{"compound": "MgMnSiO4 olivine", "method": "r²SCAN+U", "isochoric molar heat capacity at 50 K [J/(mol K)]": 11.2, "isochoric molar heat capacity at 100 K [J/(mol K)]": 42.7, "isochoric molar heat capacity at 200 K [J/(mol K)]": 93.1, "isochoric molar heat capacity at 298 K [J/(mol K)]": 121.8, "isochoric molar heat capacity at 600 K [J/(mol K)]": 156.1, "isochoric molar heat capacity at 1000 K [J/(mol K)]": 167.3}
{"compound": "NiCo3Si4", "space_group": "R3", "method": "PET-OMAD-S (machine-learned potential)", "lowest zone-center optical phonon frequency (negative if imaginary) [cm^-1]": 179.9, "directionally averaged linear coefficient of thermal expansion (CTE) at 300 K [ppm/°C]": 9.360, "in-plane (⊥ c) coefficient of linear thermal expansion at 300 K [ppm/°C]": 9.373, "α_c at 300 K [ppm/°C]": 9.333, "macroscopic Grüneisen parameter at 300 K": 1.873, "C_P(T = 300 K) [J/(mol K)]": 173.60}
{"compound": "TaW5", "space_group": "C2/m", "method": "r2SCAN meta-GGA", "hull distance [meV/atom]": 0.0, "crystal binding energy relative to isolated atoms [eV atom⁻¹]": 8.04, "total density of states (TDOS) at E_F [per eV per atom]": 0.34, "unrenormalized Sommerfeld coefficient γ_0 [mJ/(mol K²)]": 4.86, "density ρ [g/cc]": 18.8, "ΔE_f with SOC [eV atom⁻¹]": -0.075}
{"compound": "N3 Nb1 V1 Zr1", "space_group": "Cm", "method": "PBEsol+DMFT", "γ_el [mJ/(mol K²)]": 9.636}
{"compound": "Ca2La", "space_group": "C2/m", "method": "r2SCAN meta-GGA", "hull distance [meV/atom]": 26, "crystal binding energy relative to isolated atoms [eV atom⁻¹]": 2.67, "total density of states (TDOS) at E_F [per eV per atom]": 0.83, "unrenormalized Sommerfeld coefficient γ_0 [mJ/(mol K²)]": 5.88, "density ρ [g/cc]": 2.93}
{"compound": "RhBi", "space_group": "P213", "method": "PET-OMat, harmonic, at constant volume, on a structure that the potential relaxed and DFT didn't", "lattice specific heat C_v at 298 K (harmonic phonons, ML potential) [J/(mol K)]": 49.0}
{"compound": "As2 Ca1 Pd2", "space_group": "I4/mmm", "method": "r²SCAN, quasi-harmonic to first order, at constant pressure, with the electrons' part, if any", "constant-pressure heat capacity C_p at 300 K computed with the r2SCAN functional [J/(mol K)]": 126.0, "measured": "heat capacity 123 J/(mol K) (300 K, relaxation calorimetry)"}
{"compound": "Ru5Ge", "space_group": "P2/m", "system": "+1% uniaxial strain along [010]", "method": "PBEsol+DMFT", "γ_el [mJ/(mol K²)]": 18.126}
{"compound": "Ni2PdPt3", "space_group": "P4/mmm", "method": "r2SCAN meta-GGA", "hull distance [meV/atom]": 4, "crystal binding energy relative to isolated atoms [eV atom⁻¹]": 5.19, "total density of states (TDOS) at E_F [per eV per atom]": 0.84, "unrenormalized Sommerfeld coefficient γ_0 [mJ/(mol K²)]": 11.88, "density ρ [g/cc]": 16.23, "ΔE_f with SOC [eV atom⁻¹]": -0.111}
{"compound": "Nb1 Pt2 Rh1", "space_group": "P4/mmm", "method": "r2SCAN meta-GGA", "hull distance [meV/atom]": 29, "crystal binding energy relative to isolated atoms [eV atom⁻¹]": 6.47, "total density of states (TDOS) at E_F [per eV per atom]": 0.33, "unrenormalized Sommerfeld coefficient γ_0 [mJ/(mol K²)]": 3.12, "density ρ [g/cc]": 15.96, "ΔE_f with SOC [eV atom⁻¹]": -0.649}
{"compound": "B4 Ru4 Sm1", "space_group": "I41/acd", "method": "r2SCAN meta-GGA", "hull distance [meV/atom]": 16, "total density of states (TDOS) at E_F [per eV per atom]": 0.76, "unrenormalized Sommerfeld coefficient γ_0 [mJ/(mol K²)]": 16.20, "density ρ [g/cc]": 9.43}
{"compound": "ErAgPb", "space_group": "P-62m", "method": "r2SCAN meta-GGA", "S_vib(50 K) [J/(mol K)]": 30.3, "S_vib(100 K) [J/(mol K)]": 69.0, "S_vib(200 K) [J/(mol K)]": 117.0, "S_vib(298 K) [J/(mol K)]": 146.1, "S_vib(600 K) [J/(mol K)]": 198.0, "S_vib(1000 K) [J/(mol K)]": 236.1}
{"compound": "Au1 Ga1 Mg2 Sr1", "space_group": "I4mm", "method": "r2SCAN meta-GGA", "hull distance [meV/atom]": 45, "crystal binding energy relative to isolated atoms [eV atom⁻¹]": 2.81, "total density of states (TDOS) at E_F [per eV per atom]": 0.62, "unrenormalized Sommerfeld coefficient γ_0 [mJ/(mol K²)]": 7.25, "density ρ [g/cc]": 5.60, "ΔE_f with SOC [eV atom⁻¹]": -0.522}
{"compound": "Ag1 As2 Pd7", "space_group": "I4/mmm", "method": "r2SCAN meta-GGA", "hull distance [meV/atom]": 30, "crystal binding energy relative to isolated atoms [eV atom⁻¹]": 4.01, "total density of states (TDOS) at E_F [per eV per atom]": 0.45, "unrenormalized Sommerfeld coefficient γ_0 [mJ/(mol K²)]": 10.6, "density ρ [g/cc]": 10.27}
{"compound": "Nb7 Pt1", "space_group": "R-3m", "method": "r2SCAN meta-GGA", "hull distance [meV/atom]": 29, "crystal binding energy relative to isolated atoms [eV atom⁻¹]": 6.56, "total density of states (TDOS) at E_F [per eV per atom]": 0.58, "unrenormalized Sommerfeld coefficient γ_0 [mJ/(mol K²)]": 11.04, "density ρ [g/cc]": 10, "ΔE_f with SOC [eV atom⁻¹]": -0.224}
{"compound": "Ge1 Hf1 O4", "space_group": "Cmmm", "method": "DFT (PBEsol)", "lowest zone-center optical phonon frequency (negative if imaginary) [cm^-1]": 132.0, "ε_∞ (isotropic average)": 4.686, "directionally averaged linear coefficient of thermal expansion (CTE) at 300 K [ppm/°C]": 3.471, "macroscopic Grüneisen parameter at 300 K": 0.829, "C_P(T = 300 K) [J/(mol K)]": 112.56, "entropy at 298.15 K [J/(mol K)]": 108.96}